Computed values

r2SCAN predicts that ZrSb2 [Pnnm] has a density of states at the Fermi level of 0.17 per eV per atom.
SOGGA gives PuS [P63/mmc] (started as wurtzite) a V/N of 25.3 Å³/atom. When PuS (Fm-3m) is measured, the volume is 21.21 Å³/atom (diffraction).
r²SCAN + SOC predicts that hexagonal PtYAs [P63/mmc, hexagonal] (remark: The undoped crystal's own electrons and holes change the coefficient by 10 μV/K or more up to 10²¹ per cm³ at 300 K, up to 10²¹ at 600 K and up to 10²¹ at 900 K, and the second set's often at heavier doping and lower temperature too. Those values, of which some even have their sign reversed, hang on the overlap, and on giving electrons and holes the same relaxation time. r2SCAN can close a real gap) has an intrinsic thermopower at 600 K of -13 uV/K and an intrinsic thermopower at 900 K of -15 uV/K.
r2SCAN predicts that hexagonal Np3CsO9 [P6/mmm, hexagonal] has a cohesive energy of 6.03 eV/atom, a ρ of 7.20 g/cm^3 and a heat of formation with spin-orbit effects included of -3.059 eV/atom.
r²SCAN+U gives cubic Co4MgCu3O12 [Im-3, cubic] a Re εr at 633 nm wavelength of 12 and an imaginary permittivity ε″ at 633 nm of 4.8.
r2SCAN gives YWN3 [C2/c] an Y a-axis RMS displacement at 298 K of 0.085 angstrom, an rms displacement u_rms of Y along [010] at T = 298 K of 0.075 angstrom, a √⟨u_c²⟩ of Y at 298 K of 0.075 angstrom, a W a-axis RMS displacement at 298 K of 0.062 angstrom, an rms displacement u_rms of W along [010] at T = 298 K of 0.071 angstrom and a √⟨u_c²⟩ of W at 298 K of 0.063 angstrom.
HSE06 predicts that a (010)-oriented surface of perovskite InBiO3 [Pna21, orthorhombic] (terminated by O over O and O, from the bulk band edges) has a surface ionization energy of 6.66 eV.
r2SCAN gives a crystalline RuTa electrode on Al2O3, with 2 interfacial O atoms per nm² (remark: a learned potential made the glass) a Φm,vac (separated metal slab) of 4.673 eV and a W_sep (unrelaxed) of 2.782 J/m².